crystal	space group	case	experiment	theory	remark	calculated band gap [eV]
CdI2-type MgI2	P-3m1	-	-	HSE	-	4.46
Hf2ZrTi3N6	#12	under 6 GPa pressure	-	HSEsol+SOC	-	0.00
CaMgS2	Cmcm	-	-	HISS	-	4.51
B2 VRu	-	+3% biaxial strain in (110), no Poisson relaxation	unstrained VRu (CsCl type, Pm-3m): band gap = 0 eV (a metal, no gap)	GW (G0W0@PBE)	-	0.00
VCo2Sn	#225	-	-	HSE12s	doubtful: the cell isn't fully relaxed	0.00
RbLiThS3	#63	-	-	HSE	-	3.75
AgCdAlTe3	#20	-	-	an optimally tuned hybrid with spin-orbit coupling	-	2.07
MgSc2Rh	P4/mmm	-	-	r²SCAN+SOC	-	0.00
MgCdGe2P4	#82	-	-	DD-r²SCANH with spin-orbit coupling	-	2.24
LiBePO4	I-4	-	-	r²SCAN	-	7.43
HfO0.074Se1.926	#164	random substitutional alloy	-	HSE	The cell didn't keep the structure that is given, since its atoms moved up to 0.9 Å from their sites, so its values are those of a distorted form	1.25
(CH3F)2(Cl2)	P21/c	-	-	rev-vdW-DF2	-	2.87
CaNbPd6	#123	-	-	r²SCAN	-	0.00
MgLaCuP2	#156	-2.4% biaxial strain in (11-20), no Poisson relaxation	-	r²SCAN+SOC	-	0.66
CsIn2Cl3	#26	-	-	r²SCAN+rVV10	-	1.88
corundum-type dicobalt trioxide	-	-	Co2O3 (phase not stated): band gap = 1.8 eV (approximate value)	HSE	-	3.64
CdAlAsSe	#160	-	-	HSE	-	2.01
As5AlN3P3	P3m1	-	-	TM	-	0.00
K2La2ZrO6	Cmcm	-	-	r²SCAN	-	4.20
Sr2IrSi	#160	-	-	r²SCAN+rVV10	-	0.00
Ir8Ge	#139	-	-	MGGAC	-	0.00
BaCaTi2O6	Pmm2	-1.2% biaxial strain in the (100) plane	-	GW (G0W0@r²SCAN)	-	3.80
InAl4N5	#82	-	Al0.8In0.2N (alloy, P63mc): band gap = 4.24 eV (film, along c, 300 K, spectroscopic ellipsometry)	HSE	-	4.16
OI2	#141	under 0.5 GPa pressure	-	PBEsol+D3	-	0.00
InGaAlAs3	#9	-	-	HSE	-	1.46
TiHg	P4/mmm	-	-	HSE	-	0.00
ErMoB4	#55	-	-	HSE	4f levels left out	0.53
MgVCl4	#10	-	-	HSE	-	4.60
SrY2O4	Pnma	-	band gap = 6.1 eV (vacuum-ultraviolet reflectance)	HSE	-	5.31
NaNb5Se8	C2/m	-	-	r²SCAN	-	0.00
Ba2VCl6	P21/c	-	-	r²SCAN+U+rVV10	-	3.44
Ga2Al3P3Sb2	#160	using the Ga2Al3P3As2 cell parameters	-	HSE	-	0.41